Within r2SCAN, Na₄H₂ClBr in P2/m (under an applied pressure of 6 GPa) (remark: without LO-TO splitting) is found to have a highest zone-center phonon frequency of 843 cm⁻¹.
Within SevenNet-0 (machine-learned potential), BaRu₂SnO₆ in P4/mmm (remark: without LO-TO splitting) is found to have a highest zone-center phonon frequency of 556 cm⁻¹.
TaNbGe in Fmmm (-1% [001] uniaxial strain) was studied in PBEsol (remark: without LO-TO splitting), where its highest zone-center phonon frequency equals 310 cm⁻¹.
Ti3Mg2 in R-3m was studied in PBEsol (remark: without LO-TO splitting), where its highest zone-center phonon frequency equals 316 cm⁻¹.
Hf2CuGe in P4/mmm was studied in N12 (remark: without LO-TO splitting), where its highest zone-center phonon frequency equals 210 cm⁻¹.
ZrGe₂O₆ in P3̄1m (+4.5% shear deformation between [112̄0] and [0001]) was studied in r2SCAN (remark: without LO-TO splitting), where its highest zone-center phonon frequency equals 784 cm⁻¹.
Within MACE-MPA-0 (machine-learned potential), Mg₇In in P6̄m2 (remark: without LO-TO splitting) is found to have a highest zone-center phonon frequency of 218 cm⁻¹.
Within HSE12s+SOC, VGe₂ in I4/mmm (remark: without LO-TO splitting) is found to have a highest zone-center phonon frequency of 262 cm⁻¹.
BeZn₂ in I4/mmm was studied in PET-OMat-S (machine-learned potential) (remark: without LO-TO splitting), where its highest zone-center phonon frequency equals 335 cm⁻¹.
Ti₃NbRu₄ in P4/mmm was studied in PBEsol (remark: without LO-TO splitting), where its highest zone-center phonon frequency equals 357 cm⁻¹.
Within HSE06, Ta2CrCu in Fm-3m (remark: without LO-TO splitting) is found to have a highest zone-center phonon frequency of 255 cm⁻¹.
LaCr₂Si₂C in P4/mmm (+1% [001] uniaxial strain, lateral dimensions fixed) was studied in PBEsol (remark: without LO-TO splitting), where its highest zone-center phonon frequency equals 551 cm⁻¹.
Within HSE06, Co₂CuAl in I4/mmm (remark: doubtful: the cell isn't fully relaxed; without LO-TO splitting) is found to have a highest zone-center phonon frequency of 567 cm⁻¹.
Within MACE-MPA-0 (machine-learned potential), La2CaAl in P4/mmm (remark: without LO-TO splitting) is found to have a highest zone-center phonon frequency of 191 cm⁻¹.
Al₂O₃ in C2/m was studied in r2SCAN (remark: without LO-TO splitting), where its highest zone-center phonon frequency equals 929 cm⁻¹. In the lab, Al2O3 (corundum, R-3c) shows a highest zone-centre phonon of 751 cm⁻¹ (ceramic, Raman backscattering).
RbAlGeBr₆ in P312 was studied in r2SCAN (remark: without LO-TO splitting), where its highest zone-center phonon frequency equals 290 cm⁻¹.